At the HSE06+SOC level, n-type carriers in Sr$_3$BN$_3$ in P4/mmm shows a peak thermoelectric power factor per relaxation time at 900 K for a thermopower magnitude of 100 μV/K or more of 13 ×10¹⁰ W/(m K² s).
According to rVV10, KrH2 in P42/mnm (remark: without LO-TO splitting) has a highest phonon wavenumber at q = 0 (without LO–TO splitting) of 4323 cm^-1.
According to r²SCAN+rVV10 shifted to the HSE06 gap, BeIn2Po4 in I-4 has a n$_{⊥c}$ (λ = 589 nm) of 4.63 and a refractive index along the c axis at 589 nm of 4.34.
According to DFT-r2SCAN, FeGeP6 in C2/m has a bulk modulus K of 117 GPa.
When TaO2 (P42/mnm) is measured, the band gap is 0.3 eV (film, spectroscopic ellipsometry). According to r²SCAN-L, rutile TaO2 in P42/mnm (-3.6% biaxial strain in the (110) plane) has a calculated E$_g$ of 0.00 eV.
At the DFT-r2SCAN level, CaCuSbSe3 in P21/m shows a calculated dE_g^dir/d ln V of -4.78 eV and a bulk modulus of 44.0 GPa.
According to r²SCAN+rVV10, Ta$_{10}$SeS$_3$ in P4mm has an exfoliation energy of 40.8 meV Å⁻², an E$_{exfol}$/atom of 32 meV per atom, a Fermi-level DOS of the isolated layer of 0.55 per eV per atom, a ΔV$_{vac}$ across the monolayer of 0.14 eV and a monolayer thickness excluding van der Waals radii of 19.69 Å.
According to DFT (LDA), the (10-10) surface of Y3PtIn5 in P-62m (12.8 Å film) has a vacuum work function of 3.45 eV.
At the r²SCAN+rVV10 shifted to the HSE06 gap level, Cs2BeTe2 in Ibam shows a RI at 589 nm (along a) of 2.22, a real part of the refractive index for E ∥ b at 589 nm of 2.24 and a refractive index along the c axis at 589 nm of 2.34.
According to DFT-r2SCAN, strontium disulfate (SrS$_2$O$_7$) in Pa$\bar{3}$ has a modulus of rigidity of 9 GPa and a Young's modulus E of 26 GPa.
At the DFT-r2SCAN level, U2NiGe2 in C2/m shows an ω$_p$,mid/ω$_p$,max (principal values) of 0.81, a fraction of incident solar radiation absorbed by a flat surface of 45 %, a visible light transmission (VLT) at 10 nm film thickness of 21 %, a plasmonic FOM (−Re ε/Im ε) at 633 nm of 0.00, a spectral reflectance at 633 nm of 52 % and a reflectivity difference ΔR between polarisations at λ = 633 nm of 1 points.
At the r²SCAN's bands fitted to HSE06's (with spin-orbit coupling) level, Bi$_2$Ba$_2$O$_5$ in P2$_1$/c shows a band gap used in the calculation (HSE06 with spin-orbit coupling) of 2.96 eV.
At the DFT-r2SCAN level, amorphous Zr56P25Ir14Si5 (remark: a learned potential made the glass; not converged) shows a thermopower S at T = 300 K of -0.4 μV K⁻¹.
According to r²SCAN+rVV10, C$_{12}$H$_8$Cl$_2$N$_4$Ni in Fdd2 has an E$_{hull}$ of 274 meV per atom, a cohesive energy of 5.15 eV/atom and a ρ of 1.83 g/cm3.
According to r²SCAN+rVV10 with HSE06 band edges, Cl$_\text{S}$ in TlSbP$_2$S$_6$ in P2$_1$ (Wyckoff position 2a (0.33, 0.42, 0.0)) has an ε(1+/1-) − E$_v$ of 1.51 eV and an E$_c$ − ε(1+/1-) of 1.12 eV.
According to DFT-r2SCAN, Tb2Pd2Pb in P4/mbm has a bulk modulus K of 91 GPa.
According to r²SCAN+rVV10, GaNa$_2$KI$_4$ in P2/m has a m$_h$* (10° from c*) of 0.80 m_0, a m$_h$* (∥ b) of 1.8 m_0 and a hole eff. mass (10° from a) of 4.3 m_0.
According to rev-vdW-DF2, V$_3$TeSe$_5$ in Cm has an electronic density of states near the Fermi level (within about 0.4 eV) of 0.580 states/eV per atom and a mixing energy relative to VTe$_2$ and VSe$_2$ in the C2/m structure of -20.59 meV per atom.
At the DFT-r2SCAN level, BiTi$_6$N in R$\bar{3}$m shows a V/N of 16.4 Å3/atom.
According to DFT-r2SCAN, Rh$_3$Ti$_3$Ge$_2$Si in P$\bar{6}$2m has a stiffness coefficient c$_{11}$ of 311 GPa, a stiffness coefficient c$_{12}$ of 138 GPa, a stiffness coefficient c$_{13}$ of 154 GPa, a stiffness coefficient c$_{33}$ of 255 GPa and a stiffness coefficient c$_{44}$ of 89.4 GPa.
At the r²SCAN+rVV10 with HSE06 band edges level, cubic ZrO$_2$(111)/hexagonal K$_3$P(0001) shows a valence band lineup (film measured from the substrate) of -4.29 eV and a conduction band lineup (film measured from the substrate) of -0.168 eV.
At the DFT-r2SCAN level, IrSr$_4$O$_6$ in R$\bar{3}$c shows a formation energy of -2.50 eV/atom.
At the r²SCAN+rVV10 level, P63/mmc Zr(10-10) on 4H SiC(11-20) shows a d$_{min}$ (film–substrate) of 2.16 Å and an interface dipole Δ of -0.847 eV.
At the PBEsol+DMFT level, a neutral W vacancy (site 5 of 5) in W5CrN6 in P3m1 (48-atom cell) shows a highest long-lived on-site d-electron moment in the paramagnetic (PM) phase of 1.710 μ_B and a largest instantaneous d-shell magnetic moment of 2.416 μ_B.
At the r²SCAN+rVV10 with HSE06 band edges level, cubic SrSe(100)/rhombohedral ScAlCO(01$\bar{1}$2) shows a valence band lineup (film measured from the substrate) of -1.85 eV and a conduction band lineup (film measured from the substrate) of -0.07 eV.
According to DFT-r2SCAN, LiCm$_2$RuO$_6$ in P2$_1$/c has an effective density of states in the valence band at 300 K of 1.6e+20 cm^-3, an energy separation to the next valence band of the same spin of 0.00 eV and a splitting between the highest spin-up and highest spin-down valence states of 0.07 eV.
According to r²SCAN+rVV10, C14H8Cl4N2OS in P-1 has an E$_{hull}$ of 272 meV per atom, a cohesive energy of 5.02 eV/atom and a ρ of 1.75 g/cm3.
At the r²SCAN+rVV10 level, ZrSrCl$_6$ in R$\bar{3}$ shows a V$_{zz}$(Sr) of 0.116 ×10²¹ V/m², an electric field gradient asymmetry η at the strontium nucleus of 0.00, an absolute value of the nuclear quadrupole coupling constant of strontium of 0.853 MHz, a position of the highest-frequency peak in the strontium NQR spectrum of 0.142 MHz, a V$_{zz}$(Zr) of -0.172 ×10²¹ V/m² and an electric field gradient asymmetry η at the zirconium nucleus of 0.00.
According to DFT-r2SCAN, Rh$_3$La in R$\bar{3}$m has a phonon energy at 50% accumulation of the 77 K electrical resistivity of 5.6 meV.
At the r²SCAN with the coupling to phonons level, AlY$_2$Ge$_3$ in Pnma shows a Sommerfeld constant from r2SCAN with any spin-orbit coupling correction included of 7.64 mJ/(mol K²).
At the DFT-r2SCAN level, PtLaBr in P$\bar{3}$m1 shows a ρ of 7.50 g/cm3, an E$_{compound}$ − E$_{competing}$ phases of 0 meV per atom and a cohesive energy of 5.34 eV/atom.
At the r²SCAN+U level, Cr1 O6 Pr1 Te1 in P-31c shows a number of 5p electrons per tellurium atom in filled states of 1.2, an occupied Te 5p band centre relative to the VBM of -6.05 eV, a number of 2p electrons per oxygen atom in filled states of 5.0 and an occupied O 2p band centre relative to the VBM of -3.15 eV.